First-principles data

Nb5Pb (Cmmm)
functional: r²SCAN
volume: 18.9 Å³ per atom

Cu4 Mn1 S5 (I4̄), +2% biaxial strain in the (001) plane
functional: PBEsol
volume: 17.1 Å³ per atom

Al1 F4 Ga3 S4 (P3m1)
functional: HSE06+D3
volume: 19.4 Å³ per atom

Ir1 Re3 (Pm3̄m)
functional: SevenNet-0 (machine-learned potential)
volume: 15.0 Å³ per atom

NaAuO2 (Cmcm), +3% uniaxial strain along [010]
functional: AM05
volume: 15.7 Å³ per atom

triplite LiCu(SO₄)F
functional: r2SCAN+U
volume: 10.9 Å³ per atom

O5 P1 Ta1 (P4/nmm), at 5 GPa
functional: PBEsol
volume: 11.5 Å³ per atom
experimental value: O5 P1 Ta1 (P21/c) at ambient pressure: volume = 14.08 Å³/atom (diffraction)

O12 Sr4 Ti1 Zr3 (P1̄)
functional: r2SCAN+rVV10
volume: 13.3 Å³ per atom

Li1 Se2 Y1 (P3̄m1)
functional: r²SCAN
volume: 23.3 Å³ per atom

Al2 Hf1 O5 (C2/c)
functional: SevenNet-0 (machine-learned potential)
volume: 10.4 Å³ per atom

O3 Si1 Zn1 (Fmmm)
functional: r²SCAN
volume: 15.8 Å³ per atom
experimental value: O3 Si1 Zn1 (C2/c): volume = 11.05 Å³/atom (diffraction)

Cd4 Mg1 Te5 (R3m), +0.75% uniaxial strain along [1-100]
functional: HSE06
volume: 35.1 Å³ per atom

Ga5P4Sb (I-4)
functional: r²SCAN
volume: 21.7 Å³ per atom

Al5 Rh1 Sc1 (P4/mmm)
functional: r²SCAN
volume: 16.9 Å³ per atom

In5Ga2Sn (P-1)
functional: r²SCAN
volume: 24.9 Å³ per atom

Pd6 Zn1 Zr1 (P4/mmm)
functional: r²SCAN
volume: 15.3 Å³ per atom

Ca1 Ge1 Hf1 O7 Si1 (P1)
functional: MACE-MPA-0+D3(BJ) (machine-learned potential)
volume: 13.0 Å³ per atom

Tc2Br8F (P-1)
functional: r2SCAN+rVV10
volume: 28.3 Å³ per atom

V2MoRh (Fm-3m)
functional: PBEsol
volume: 13.6 Å³ per atom

CaNiSi2 (Cmcm)
functional: PBEsol
volume: 16.4 Å³ per atom

Li1 S2 Sc1 (R3̄m)
functional: HSE06
volume: 17.8 Å³ per atom

Au1 Bi2 Ca1 (I4/mmm)
functional: r²SCAN
volume: 26.9 Å³ per atom

Ag1 Cu1 Pt2 (R3m)
functional: r²SCAN
volume: 14.8 Å³ per atom

B4 O12 Sc3 Tl1 (R32)
functional: r²SCAN
volume: 10.8 Å³ per atom

TaNbN (P-3m1)
functional: PBEsol
volume: 13.3 Å³ per atom

Ag2TiTe3 (P21/m)
functional: r2SCAN+rVV10
volume: 27.0 Å³ per atom

Mn2 Se1 Te1 (Pmmn), +1% biaxial strain in the (001) plane
functional: PET-OMat-S (machine-learned potential)
remark: not the ground state
volume: 22.1 Å³ per atom

Au2 Cl1 Cs1 H1 Rb3 (Pm)
functional: PBEsol
volume: 36.9 Å³ per atom

Sn5Se7 (C2/m)
functional: SevenNet-l3i5 (machine-learned potential)
volume: 28.4 Å³ per atom

Ca3 Pt4 Y1 (I4/mmm)
functional: r²SCAN
volume: 20.9 Å³ per atom

HfZrTaWSi2 (Pmn21)
functional: MACE-MPA-0 (machine-learned potential)
volume: 17.2 Å³ per atom

half-Heusler ScNiSb (F4̄3m)
functional: r²SCAN
volume: 18.8 Å³ per atom